Compound	Symmetry	System	Method	Remark	Result	lab value
triclinic As3IrO9	P-1	-	r²SCAN + SOC	-	r2SCAN-calculated gap including spin-orbit effects 1.23 eV	-
moissanite-6H (silicon carbide)	-	ε_biax = -1% in the (10-10) plane	PET-MAD-S 1.6 (machine-learned potential)	-	average volume per atom 10.2 Å^3/atom	unstrained SiC (6-layer polytype, P63mc): volume 10.36 Å³/atom (diffraction)
hexagonal As2AuBa2In	P-6m2	-	SevenNet-0 (machine-learned potential)	-	Hill shear modulus 6.13 GPa; polycrystalline Young's modulus (Hill) 17.34 GPa; single-crystal elastic constant C11 52.72 GPa; single-crystal elastic constant C12 46.19 GPa; single-crystal elastic constant C13 21.76 GPa; single-crystal elastic constant C33 35.47 GPa	-
tetragonal Cu2GaInSe4	I-42m	-	MACE-MPA-0+D3(BJ) (machine-learned potential)	without LO-TO splitting	highest optical phonon frequency at Γ 238 cm^-1	-
Imma Zn2SnO4(001) [spinel (100)] deposited on Pnnm RuSb2(010)	-	-	r²SCAN+rVV10 with HSE06 band edges	-	ΔEv (Zn2SnO4 relative to RuSb2) -1.23 eV; ΔEc (Zn2SnO4 relative to RuSb2) 1.07 eV	-
rhombohedral B2O6PbSn	R-3	+2% axial strain in the [0001] direction	HSE06	-	calculated bandgap 4.96 eV	-
monoclinic La5O12Ti2	C2/m	-	r2SCAN	-	volume scaling exponent of the magnetic moment 0.36; bulk modulus under hydrostatic loading 138 GPa	-
orthorhombic gadolinium manganite	Pnma	-	r²SCAN+U	-	maximum local magnetic moment 6.85 μ_B; saturation magnetisation μ_0M_s 0.60 T; energy by which FM order is favored over the best competing order -11 meV per magnetic atom	-
Ca5Co2N6	C2/c	-	r²SCAN shifted to the HSE06 gap	-	calculated absorption edge offset above Eg 0.12 eV; lowest photon energy with direct absorption coefficient α_dir ≥ 10 μm⁻¹ 1.87 eV; α at 589 nm (direct transitions only) 15 per μm; photovoltaic efficiency limit of a 0.5 μm film from direct optical transitions 25.6 %	-
tetragonal Ge3Pd4SnY2	P-4m2	-	r2SCAN	-	Fermi-level density of states 0.52 per eV per atom	-
hexagonal Mo3O8Zn2	P63mc	(10-10) surface plane, terminated by half a layer of O over O	r²SCAN+U	-	shift of the outer O atoms toward the vacuum, relative to the slab midplane 0.19 Å	-
monoclinic monocalcium aluminate	P21/m	Al-on-Ca antisite (AlCa), under the most favorable growth conditions for the defect	r²SCAN with HSE06 band edges	-	defect formation energy ΔHD,q (q = +1, EF = EV) -1.48 eV; defect formation energy ΔHD,q (q = 0, EF = EV) 3.41 eV; defect formation energy ΔHD,q (q = -1, EF = EV) 8.76 eV; defect formation energy ΔHD,q (q = -2, EF = EV) 15.31 eV; defect formation energy ΔHD,q (q = -3, EF = EV) 22.67 eV	-
triclinic Ga7InO12	P-1	-	HSE06	-	calculated band gap in the presence of spin-orbit coupling 3.94 eV	-
Rb2TcI4Cl2	C2/m	-	r²SCAN+rVV10	-	average Bader volume of Rb 28.7 Å^3; average Bader volume of Tc 14.7 Å^3; average Bader volume of I 45.8 Å^3; average Bader volume of Cl 31.4 Å^3	-
CuSnAs2	Pmn21	-	r2SCAN	-	D(EF) with spin-orbit interaction 0.44 per eV per atom	-
hexagonal Rh3Y	P63/mmc	(10-10) surface plane	r2SCAN	-	γ_surf 1.95 J m-2	-
orthorhombic Li2Sn	Cmcm	-	r2SCAN	-	L* value 81; colour parameter a* -3; CIE b* 2; chroma C* 4	-
a-Ge9Se81S10	-	-	r²SCAN+rVV10	a learned potential made the glass; this method failed its lab check; its conductivities tend to be low	600 K thermal conductivity by the Allen-Feldman (AF) method 0.129 W/m-K	-
Ca3Ni2Ge4	C2/m	-	r2SCAN	-	nickel 3d occupation number per atom 9.0; mean energy of the filled nickel 3d states measured from the Fermi level -1.78 eV; germanium 4s occupation number per atom 1.5; mean energy of the filled germanium 4s states measured from the Fermi level -8.67 eV; germanium 4p occupation number per atom 3.4; mean energy of the filled germanium 4p states measured from the Fermi level -2.66 eV	-
rhombohedral zinc metastannate	R-3c	electrons in the conduction band	HSE06 + SOC	-	600 K Seebeck coefficient when doped to 1e+18 carriers per cubic centimeter -395 μV/K; 600 K Seebeck coefficient when doped to 1e+19 carriers per cubic centimeter -205 μV/K; 600 K Seebeck coefficient when doped to 1e+20 carriers per cubic centimeter -66 μV/K	-
tetragonal CrPt6Zn	P4/mmm	-	r2SCAN	-	Cr 3d contribution to N(EF) in states per eV per Cr atom 2.64; Pt 5d contribution to N(EF) in states per eV per Pt atom 1.05; Zn 3d contribution to N(EF) in states per eV per Zn atom 0.013	-
amorphous 78.8HfO2-9.1Lu2O3-7.3Al2O3-4.8Ta2O5 (mol%)	-	-	r²SCAN+rVV10	a learned potential made the glass	gravimetric density 8.823 g/cc; elastic modulus (E) 146.423 GPa; mean cation coordination number 6.171; average bond length 2.093 Å; formation energy per atom (E_form) -3.631 eV/atom	-
L12 Pd3V	-	-	r2SCAN	-	ε2 at 3 eV excluding the intraband (Drude) term 21; ε2 at 5 eV excluding the intraband (Drude) term 5.4	-
monoclinic Cl8CuMn2Sn	P2/m	-	r²SCAN+U	-	calculated width of the forbidden gap in the insulating spin sub-band 3.29 eV	-
Fm-3m NbN(100)/P63/mmc Cr2AlC(0001) interface	-	-	r²SCAN+rVV10	-	work of separation per unit area 3.48 J m-2; d_min (film–substrate) 2.09 Å; ΔΦ (NbN relative to Cr2AlC) -1.72 eV	-
ScAgPo2	P-3m1	at 300 K	r²SCAN+rVV10	-	cutoff frequency for 50% of the phonon heat transport 38 cm^-1; cutoff frequency for 90% of the phonon heat transport 165 cm^-1	-
hexagonal CaGaSi	P63/mmc	-	r2SCAN	-	plasma energy ħω_p 3.61 eV; root mean square (RMS) electron velocity on the Fermi surface 5.24 ×10⁵ m/s; resistivity–mean free path product (ρλ) 20.6 ×10⁻¹⁶ Ω m²; min. plasma freq. 3.52 eV; largest intraband plasma frequency 3.66 eV; ρλ product along the best axis 19.5 ×10⁻¹⁶ Ω m²	-
orthorhombic Mg14NbY	Amm2	-	r2SCAN	-	yttrium 4d occupation number per atom 2.9; mean energy of the filled yttrium 4d states measured from the Fermi level -1.37 eV; niobium 4d occupation number per atom 4.9; mean energy of the filled niobium 4d states measured from the Fermi level -1.33 eV	-
orthorhombic GeMn3O4	Pmn21	-	r²SCAN+U	-	rigidity modulus 15.4 GPa; elastic modulus (E) 43.6 GPa; Poisson's ratio (μ) 0.41; volumetric mass density 4.53 g/cc; bulk modulus under hydrostatic loading 85.3 GPa; elastic anisotropy (universal index) 8.5	-
orthorhombic Au4La3Zn4	Immm	-	r2SCAN	-	ρλ product along the least favorable axis 21.9 ×10⁻¹⁶ Ω m²	-
cubic Co2SnY	Fm-3m	-	MACE-MPA-0 (machine-learned potential)	-	Hill shear modulus 61.05 GPa; polycrystalline Young's modulus (Hill) 155.9 GPa; isotropic Poisson ratio (VRH) 0.277; polycrystalline P-wave velocity 4.958 km/s; isotropic aggregate VS 2.754 km/s; θD^el 356.6 K	-
Sr3Ce2ThN6	C2/m	-	r2SCAN	-	average volume per atom 17.5 Å^3/atom	-